Calculated properties

Crystal	Symmetry	System	Method	Theoretical band-gap energy [eV]	observed
C4H8Cl2N8Zn	P-1	-	HSE	5.84	-
LaMgTe2	Amm2	-	HSE	0.00	-
Y2CS	R3m	under biaxial strain of -2.25% in the (11-20) plane	PBEsol0	1.54	-
19H-SiC	P3m1	-	HSE	2.87	SiC (hexagonal, P63mc): band gap 3.26 eV
Ge3P4	Pnma	-	HSE	1.20	-
BaCaAl2Bi4	Imma	-	GGA-PBEsol	0.00	-
NaAgMgSiTe4	I-4	-	HISS	2.69	-
PbMn2F6	P-31m	FM ordering	PBEsol0	5.10	-
Ge3TeSe2	P3m1	-	HSE	0.77	-
orthorhombic SnWO4	-	-	HSE	2.06	band gap 1.7 eV (α, orthorhombic)
ordered BCl1.5I1.5	P-6	-	rVV10	2.45	-
ordered Ga0.5Al0.5N	P4/nmm	P = 4 GPa	HSE	3.52	-
ilmenite-type NaNbO3	-	-	DD-RSH-CAM	7.31	NaNbO3 (Pbcm): band gap 3.4 eV (approximate typical value)
Tl(IO3)3	R-3	-	HSE	3.57	-
InScO3	R3c	with the lattice vectors of YScO3	HSE	4.05	-
Sr3O(CO4)	I4/mcm	-	HSE	6.58	-
Cs2MgGeCl6	Fm-3m	on the lattice of Cs2CdGeCl6	HSE	4.05	-
La6TaO12	R-3	-	r²SCAN	0.00	-
AlSi4C4N	Cmc21	-	HSE	3.41	-
BaCu2O2	I41/amd	-	r2SCAN+U	2.19	-
NiAg2Cu4	R3m	(11-20) surface, 4.0 Å film	HSEsol	0.00	-
GeZr3SnO10	R3m	with the lattice vectors of HfZr3SnO10	HSE	2.62	-
ordered Cd0.125Zn0.875Se	F-43m	-	r²SCAN	1.68	-
CuTeF6	P-1	-	r2SCAN+U	1.51	-
K3Rh3NpS8	R-3m	-	HSE	2.03	-
GdTixGa1−xO3 (x = 0.875)	Pnma	random substitutional alloy	HSE	2.15	-
BaSbBiO6	P312	-	HSE	3.48	-
InGa4Sb2P3	Cm	-	GAM	0.28	-
MoTe2	P63mc	-	DSH	1.26	MoTe2 (2H hexagonal, P63/mmc): band gap 0.83 eV
Zn4CoO5	P3m1	-	HSE	1.88	Zn0.8Co0.2O (alloy, wurtzite, P63mc): band gap 3.17 eV (nanostructure, UV-Vis absorption)
Fe2CoNi3	P2/m	-	GGA-PBEsol	0.00	-
CuCmO2	R-3m	-	r²SCAN	2.46	-